intermetallic Hf2Pd (I4/mmm, no. 139) | DFT-r2SCAN | cell volume per atom 19.3 Å3/atom [measured: volume 19.48 Å³/atom (diffraction)]
CdInSbS (R3m), (11-20) surface, 4.4 Å film | PBEsol+D3(BJ) | CBM depth below vacuum 3.16 eV
TaWCo4 (P-3m1) | DFT-r2SCAN | formation energy 0.06 eV/atom
CaCd2As2 (P-3m1) | DFT-r2SCAN | cell volume per atom 24.2 Å3/atom [measured: volume 23.99 Å³/atom (diffraction)]
Mg14MnVO16 (magnesium manganese vanadium oxide) (P4/mmm, no. 123) | r2SCAN+U | one-dimensional rms displacement of Mg atoms at 0 K 0.047 Å | one-dimensional rms displacement of Mn atoms at 0 K 0.039 Å | one-dimensional rms displacement of V atoms at 0 K 0.036 Å | one-dimensional rms displacement of O atoms at 0 K 0.051 Å
Ni (R-3m) | DFT-PBEsol | elastic stiffness c12 168.4 GPa | elastic stiffness c13 135.1 GPa | elastic stiffness c33 418.2 GPa | elastic stiffness c44 74.93 GPa | maximum local spin moment 0.665 μ_B | Poisson's ratio (Voigt–Reuss–Hill average) 0.313 [measured: Ni (Fm-3m): Poisson's ratio 0.31 (polycrystal, 295 K); Ni (fcc, Fm-3m): ordered moment 0.6 μB (for Ni, 0 K, neutron diffraction)]
ordered CuS0.5Te0.5 (I-42d, no. 122) | DFT-PBEsol | lowest optical phonon frequency at Γ (imaginary shown as negative) 55.90 cm-1
intermetallic Ti3PdAl2 (Cmmm, no. 65) | DFT-r2SCAN | density of states at the Fermi energy 0.50 per eV per atom
Pnma Cr3C2(001) on F-43m AlSb(100) | r2SCAN+rVV10 (remark: this method failed a lab check: work of separation) | separation work 2.25 J/m2
C8H9NO6 (Pc, no. 7) | r2SCAN+rVV10 | 2p orbital population per C atom (occupied states) 2.5 | band center ε_2p − E_VBM of occupied C states -5.21 eV | 1s orbital population per H atom (occupied states) 0.6 | band center ε_1s − E_VBM of occupied H states -6.41 eV | 2p orbital population per O atom (occupied states) 4.7 | band center ε_2p − E_VBM of occupied O states -3.53 eV
intermetallic V2W3Mo4 (P-3m1, no. 164) | DFT-r2SCAN | density of states at the Fermi energy 0.47 per eV per atom
Fe4Al3Ge (iron aluminum germanide) (P4/mmm, no. 123) | DFT-r2SCAN | 3d orbital population per Fe atom (occupied states) 7.0 | mean energy of the filled iron 3d states measured from the Fermi level -2.27 eV | 3p orbital population per Al atom (occupied states) 2.4 | mean energy of the filled aluminum 3p states measured from the Fermi level -4.19 eV | 4s orbital population per Ge atom (occupied states) 1.3 | mean energy of the filled germanium 4s states measured from the Fermi level -10.07 eV
HfZr2N (hafnium zirconium nitride) (Cmc2_1, no. 36) | DFT-r2SCAN | plasma energy ħω_p 2.54 eV | root-mean-square Fermi velocity 2.71 ×10⁵ m/s | electrical resistivity times electron MFP 22.6 ×10⁻¹⁶ Ω m² | lowest free-carrier plasma energy 1.60 eV | maximum plasma energy ħω_p 3.25 eV | ρ × λ (best axis) 16.3 ×10⁻¹⁶ Ω m²
L12 TiAl3, substitutional Nb on the Ti site (NbTi), 1-in-8 replacement | AM05 | mean density of states in a window of roughly ±0.4 eV centred on E_F 0.567 states/eV per atom
Co6Ga4Sn3Ge (cobalt gallium tin germanide) (C2, no. 5) | PET-OMat-S (machine-learned potential) | v_t (polycrystal) 2.365 km/s | Debye temperature derived from elastic moduli 320.6 K
intermetallic YbCr2Al20 (Fd-3m, no. 227) | DFT-r2SCAN | density of states at the Fermi energy 0.37 per eV per atom
CsLiCl2F8 (C2/m, no. 12) | DFT-r2SCAN | E_above_hull 44 meV per atom | atomisation energy per atom 2.48 eV/atom | mass density 3.06 g/cm³
intermetallic LiIr5Be6 (Immm, no. 71) | DFT-r2SCAN | formation energy -0.55 eV/atom
zircon-type HoVO4, electrons | r2SCAN with spin–orbit coupling | peak relaxation-time-normalized power factor at 300 K 4.4 ×10¹⁰ W/(m K² s) | peak relaxation-time-normalized power factor at 600 K 12 ×10¹⁰ W/(m K² s) | peak relaxation-time-normalized power factor at 900 K 20 ×10¹⁰ W/(m K² s)
intermetallic BaSr2Ag2Sn2 (R-3m, no. 166) | DFT-r2SCAN | orbital-resolved DOS at E_F for Ba 5d (eV⁻¹ per Ba atom) 0.12 | orbital-resolved DOS at E_F for Sr 4d (eV⁻¹ per Sr atom) 0.17 | orbital-resolved DOS at E_F for Ag 4d (eV⁻¹ per Ag atom) 0.012 | orbital-resolved DOS at E_F for Sn 5s (eV⁻¹ per Sn atom) 0.004 | orbital-resolved DOS at E_F for Sn 5p (eV⁻¹ per Sn atom) 0.091
Ba3Ni2P4 (barium nickel phosphide) (C2/m, no. 12) | DFT-r2SCAN | CIE L* 62 | CIELAB a* (+ red, − green) -1 | b* 0.00 | colour coordinate C* (CIELAB) 1
ordered GaSb0.5As0.5 (I-42d, no. 122), substitutional C on the Sb site (CSb), at the chemical potential limit most favorable to the defect | r2SCAN+rVV10 with HSE06 band edges | defect formation energy at the valence band maximum (q = 0) 2.41 eV | defect formation energy at the valence band maximum (q = -1) 2.42 eV
Ba3SrTi4O12 (I4mm) | DFT-r2SCAN | maximum electronic contribution to the Pockels coefficient 2.03 pm/V
NbV3Se2S6 (Pmm2, no. 25) | r2SCAN+rVV10 | average net Bader charge per Nb atom 1.80 e | average net Bader charge per V atom 1.45 e | average net Bader charge per Se atom -0.62 e | average net Bader charge per S atom -0.82 e